Simulation summary

Task: estimate the r2SCAN result for TmAsS (Pnma, #62).
Answer: optical reflectivity R at 450 nm 35 %, optical reflectivity R at 550 nm 47 %, optical reflectivity R at 633 nm 50 % and optical reflectivity R at 650 nm 51 %

Task: estimate the r2SCAN+rVV10 result for CaLaAuSe3 (P21/m).
Answer: centre of gravity of the occupied Se 4p states with respect to the top of the valence band -2.70 eV

Task: estimate the HSE06 result for Na₂ScCrO₄ (P2/m, #10).
Answer: total magnetic moment per atom 0.4 μB/atom

Q: What does r2SCAN with HSE06 band edges give for N on the S site (NS) in zinc-blende BeS (F-43m, #216) (Δμ at the growth limit of lowest defect ΔHf) (remark: further charges may be stable)?
A: The formation energy at the VBM for charge state +1 is 2.94 eV, the formation energy at the VBM for charge state 0 is 2.55 eV and the formation energy at the VBM for charge state -1 is 3.15 eV.

Task: estimate the r2SCAN+rVV10 result for h-BN monolayer/Pt (100).
Answer: work of adhesion W_adh for rigid separation 0.508 J m-2, interlayer spacing at the contact 3.17 Å, WF of the contact 5.817 eV and vacuum-level shift ΔE_vac upon sheet adsorption -0.916 eV

Q: What does LDA give for HgPb₃S₃Se (Pmmm, #47)?
A: The average DOS within approximately ±0.2 eV of the Fermi level is 0.072 states/eV per atom.

Q: What does r2SCAN give for orthorhombic RuB₂ ((010) plane strained biaxially by +0.5%)?
A: The e-ph coupling constant is 0.410 and the mean free path of electrons at room temperature is 8.245 nm.
As measured, unstrained RuB2 (Pmmn) has an electron–phonon coupling constant of 0.37 (polycrystal, by McMillan's formula, McMillan formula).

Q: What does vdW-DF2 give for LaZrCo₂Ge₂ (P-3m1, #164)?
A: The average DOS within approximately ±0.2 eV of the Fermi level is 0.725 states/eV per atom.

Q: What does r2SCAN give for Mg5InSn2 (Immm) (remark: elastically unstable)?
A: The mass density is 4.14 g/cc.

Q: What does rev-vdW-DF2 give for ScIn₂S₄ (R-3m, #166) (same cell size and shape as ScIn₂Se₄)?
A: The average DOS within approximately ±0.2 eV of the Fermi level is 0.542 states/eV per atom.

Task: estimate the r2SCAN result for MgZnS₂ (Pmn2₁, #31).
Answer: ΔEf -1.3 eV/atom

Q: What does r2SCAN give for Cu₆AuGa (P-6m2, #187)?
A: The nearest-neighbour Cu–Cu distance is 2.52 Å, the nearest-neighbour bond length d(Cu–Au) is 2.62 Å and the nearest-neighbour bond length d(Cu–Ga) is 2.62 Å.